Calculated properties

rhombohedral CoSc2RuO6 (space group R3) | r2SCAN+U | ΔHf -2.52 eV per atom
Al (aluminum), -0.5% (110) biaxial strain | RPBE (remark: doubtful: the k-mesh, or the interpolation on it, may be too coarse) | volume 16.5 Å^3/atom [observed: unstrained Al (Fm-3m): volume 16.60 Å³/atom (diffraction)]
hexagonal PdS (palladium sulfide) (space group P63/mmc), lattice parameters set to NiS values | PET-OMat-S (machine-learned potential) | wavenumber of the lowest-lying optical phonon at the Brillouin zone centre (negative if imaginary) 131.1 cm-1
Heusler ScPd2In (space group Fm-3m) | PET-OMAD-S (machine-learned potential) | B0 125 GPa
hexagonal close-packed magnesium, +1.5% (0001) biaxial strain | DFT (r2SCAN) | room-temperature resistivity 4.4 μΩ-cm [observed: unstrained Mg (P63/mmc): resistivity 4.45 μΩ cm (99% purity)]
LaReB4 (space group Cmmm) | DFT (r2SCAN) | rigidity modulus 168 GPa | Young modulus 396 GPa
trigonal TiMnCu2Sn2 (space group P3m1) | DFT (r2SCAN) | highest magnetic moment on any atom 4.07 μB | μ_0M_s 0.52 T | magnitude of the spin polarisation of the Fermi-level density of states 30 % | energy of the lowest non-ferromagnetic order relative to the ferromagnetic state 31 meV per magnetic atom
tetragonal Ca3V2N5 (space group I4/mmm) | DFT (r2SCAN) | ΔHf -1.25 eV per atom
fluorite CdF2 (space group Fm-3m), -1% uniaxial strain along [001] | DFT (PBEsol) | strain energy Es 0.669 meV/atom | uniaxial tensile stress (negative in compression) -1.450 GPa
Zn3STe2 (space group I-4m2) | DFT (PBEsol) (remark: doubtful) | direction-averaged optical dielectric constant 8.366 | directionally averaged lattice thermal conductivity κL at 300 K 9.692 W/m·K | basal-plane (⊥ c) lattice thermal conductivity at T = 300 K 10.65 W/m·K | orientation-averaged phonon thermal conductivity at 300 K for isotopically pure material 10.06 W/m·K | static refractive index n(0) averaged over directions 2.892
monoclinic UC2Te (space group C2/m) | DFT (r2SCAN) | ρ 7.45 g/cm3 | energy relative to competing phases 74 meV/atom | cohesive energy per atom 6.23 eV per atom | electronic density of states at the Fermi level N(EF) 0.30 per eV per atom
cubic BaSr3 (space group Pm-3m) | PBEsol, quasi-harmonic to first order | orientationally averaged linear TEC α at T = 300 K (GGA-PBEsol) 20.3 ppm/K | average Grüneisen parameter at 300 K (PBEsol) 0.88 | isochoric thermal pressure coefficient at 300 K calculated with the PBEsol functional 0.69 MPa/K
rhombohedral PtAu (space group R-3m) | DFT (r2SCAN) | ρ 19.96 g/cm3 | energy relative to competing phases 24 meV/atom | cohesive energy per atom 4.53 eV per atom | electronic density of states at the Fermi level N(EF) 0.47 per eV per atom
Ca2SO (space group P4/mmm) | DFT (PBE) (remark: doubtful: it includes the strain energy of another functional's geometry) | formation energy referenced to the Fm-3m phases of CaO and CaS 264.4 meV/atom
GaAs, doped with 10^20.1 cm⁻³ Hg, grown at 900 °C with anion share 0.42 | VASP (PBEsol) (remark: in holes, at the solubility limit) | common logarithm of the doping limit per cubic centimetre 18.80
hexagonal DyHTe (space group P-6m2) | DFT (PBE) | volume 19.5 Å^3/atom
hexagonal Ru2MoNi (space group P-6m2) | DFT (PBEsol) | Debye temperature ΘD from the average sound velocity 461.1 K
monoclinic KSnCl3 (potassium trichlorostannate) (space group P21/m) | hybrid DFT (HSE06) | calculated energy band gap 3.59 eV
trigonal RuAgRh2 (space group P3m1) | DFT (r2SCAN) (remark: without LO-TO splitting) | highest optical phonon frequency at Γ 253 cm-1
rhombohedral AgAsSe2 (space group R-3m) | hybrid DFT (HSE06) | ion-clamped dielectric constant 23.45 | min. optical phonon freq. (Γ point) -71 cm-1 | maximum zone-center phonon frequency with LO-TO splitting 223 cm-1
rhombohedral Ag3SbSe3 (space group R3c) | DFT (PBE) | lattice parameter a 11.54 Å | unit-cell edge length c 9.459 Å
L12 PdCu3 (space group Pm-3m), on the lattice of AuCu3 | PBE+SOC | electronic density of states near the Fermi level (within about 0.2 eV) 0.370 states/eV per atom
orthorhombic MoGeSb (space group Pmmn) | DFT (r2SCAN) | ρ 8.77 g/cm3 | energy relative to competing phases 128 meV/atom | cohesive energy per atom 3.99 eV per atom | electronic density of states at the Fermi level N(EF) 0.39 per eV per atom
LiLa2AsO6 (space group R-3) | G0W0 from r2SCAN, before the exciton | calculated G₀W₀ quasiparticle gap (excitonic effects neglected) 7.03 eV